[PBEsol] perovskite KMgF3 (space group Pm-3m), +1.6% biaxial strain in the (001) plane: lowest optical phonon at the zone centre (negative if imaginary) = 131.9 cm⁻¹, mean lattice thermal conductivity at 300 K = 5.197 W/(m K), lattice thermal conductivity across the c axis at 300 K = 4.823 W/(m K), lattice thermal conductivity along the c axis at 300 K = 5.945 W/(m K), mean lattice thermal conductivity at 300 K with a single isotope of each element = 5.243 W/(m K); vs measured: unstrained KMgF3 (Pm-3m): thermal conductivity 10 W/(m K) (295 K)